Simulation summary

1. Ba2AlCrTe5 (Cmc2_1): r²SCAN+rVV10 energy above the convex hull 55 meV atom⁻¹, energy of cohesion 3.91 eV per atom, mass density 5.48 g/cm3, DFT+SOC formation energy -1.181 eV per atom
2. Nb2MnFe3 (R-3m): DFT (r2SCAN) shear modulus 93.2 GPa, modulus of elasticity in tension 234 GPa, lateral contraction ratio ν 0.26, mass density 8.23 g/cm3, B 161 GPa, universal anisotropy 0.13
3. MgSn3 (I4/mmm): DFT (r2SCAN) real part of the dielectric constant at a wavelength of 633 nm -41, imaginary part of the relative permittivity at 633 nm 31
4. ordered Hf0.875Ti0.125O2 (P1), mobile holes (h⁺): r²SCAN with spin–orbit coupling maximum power factor per unit relaxation time (PF/τ) at 300 K 12 ×10¹⁰ W/(m K² s), maximum power factor per unit relaxation time (PF/τ) at 600 K 22 ×10¹⁰ W/(m K² s), maximum power factor per unit relaxation time (PF/τ) at 900 K 25 ×10¹⁰ W/(m K² s)
5. Al2B12H12 (Fm-3): DFT (r2SCAN) H-site field-gradient asymmetry parameter 0.04, absolute value of eQV_zz/h at the hydrogen nucleus 0.134 MHz, maximum hydrogen nuclear quadrupole resonance (NQR) frequency 0.102 MHz
6. Tl2TbBiS4 (P2/m): r²SCAN+rVV10 formation energy from the elements -1.12 eV per atom
7. LaCo3Cr4O12 (Im-3), at 300 K: r²SCAN+U phonon frequency below which 50% of the heat is carried for a grain size of 100 nm 106 1/cm, phonon frequency below which 90% of the heat is carried for a grain size of 100 nm 293 1/cm
8. CoNi3 (I4/mmm): hybrid DFT (HSE06) (remark: doubtful: the run may have ended in a false, metastable or unconverged electronic or spin state) DOS near EF (about ±0.4 eV) 0.418 states/eV per atom, spin polarization near the Fermi level -52.36 %
9. Zr3PdPt2Ga2Al (Amm2): DFT (r2SCAN) ρλ along the worst axis 354 ×10⁻¹⁶ Ω m²
10. rocksalt MgSe (Fm-3m), Li interstitial: hybrid DFT (HSE06) (0/+) charge transition level above the VBM 2.64 eV, (0/+) charge transition level below the CBM 0.01 eV
11. La6CoIrSn2 (C2/m): DFT (r2SCAN) bare plasma frequency ωpl 3.00 eV, vF,rms 4.28 ×10⁵ m/s, product of resistivity and mean free path 24.3 ×10⁻¹⁶ Ω m², min. plasma freq. 2.35 eV, max. plasma freq. 3.39 eV, best-axis ρλ 20.3 ×10⁻¹⁶ Ω m²
12. BaNb4O6 (P4/mmm): DFT (r2SCAN) volume 13.1 Å^3/atom
13. Ba2MgMoO6 (Fm-3m): DFT (r2SCAN) calculated min. direct gap 2.530 eV [measured: band gap = 2.7 eV (powder, diffuse reflectance)]
14. BiFeSbO6 (P-3): r²SCAN+U shifted to the HSE06 gap calculated absorption onset energy minus bandgap 0.36 eV, optical absorption edge at 10 μm⁻¹ (direct transitions only) 1.57 eV, α_dir(589 nm) 15 per μm, ideal solar cell efficiency for a 0.5 μm thick absorber with direct absorption only 22.2 %
15. LiAgSnCl4 (Imma): r²SCAN+rVV10 centre of gravity of the occupied Cl 3p states with respect to the top of the valence band -2.86 eV
16. Rh16Pt7Cu (Cm): DFT (r2SCAN) calculated Eg 0.00 eV
17. CsK2Yb(PO4)2 (P-3m1): DFT (r2SCAN) main component Vzz of the EFG tensor at Cs -0.32 ×10²¹ V/m², Cs-site field-gradient asymmetry parameter 0.00, absolute value of eQV_zz/h at the cesium nucleus 0.027 MHz, maximum cesium nuclear quadrupole resonance (NQR) frequency 0.006 MHz, main component Vzz of the EFG tensor at K 0.041 ×10²¹ V/m², K-site field-gradient asymmetry parameter 0.00
18. Ba2BiSb2 (Immm): r²SCAN+rVV10 reflectance at a wavelength of 450 nm 48 %, reflectance at a wavelength of 550 nm 46 %, reflectance at a wavelength of 633 nm 47 %, reflectance at a wavelength of 650 nm 48 %
19. Zn2GeO4 (I-42m): rSCAN calculated Eg 2.61 eV [measured: Zn2GeO4 (R-3): band gap = 4.68 eV]
20. FrBiSe2 (R-3m): r²SCAN+rVV10 main component Vzz of the EFG tensor at Fr -34.3 ×10²¹ V/m², Fr-site field-gradient asymmetry parameter 0.00, main component Vzz of the EFG tensor at Bi 1.58 ×10²¹ V/m², Bi-site field-gradient asymmetry parameter 0.00, absolute value of eQV_zz/h at the bismuth nucleus 16.2 MHz, maximum bismuth nuclear quadrupole resonance (NQR) frequency 2.69 MHz
21. Na5MnZr2F15 (Cmcm): r²SCAN+U shear modulus 25.4 GPa, modulus of elasticity in tension 65.5 GPa, lateral contraction ratio ν 0.29, mass density 3.53 g/cm3, B 51.2 GPa, universal anisotropy 0.36
22. SrNi9Zn4 (I4/mcm): DFT (r2SCAN) average Bader charge of Sr 1.40 e, average Bader charge of Ni -0.23 e, average Bader charge of Zn 0.17 e
23. TaV2Pt (Ama2): DFT (PBEsol) DOS near EF (about ±0.4 eV) 1.200 states/eV per atom, V3Pt–Ta3Pt mixing energy (Pm-3n endmembers as reference) 26.10 meV atom⁻¹
24. Y2TiTe4 (C2/m): r²SCAN+rVV10 energy above the convex hull 36 meV atom⁻¹, energy of cohesion 4.78 eV per atom, mass density 5.67 g/cm3, DFT+SOC formation energy -1.396 eV per atom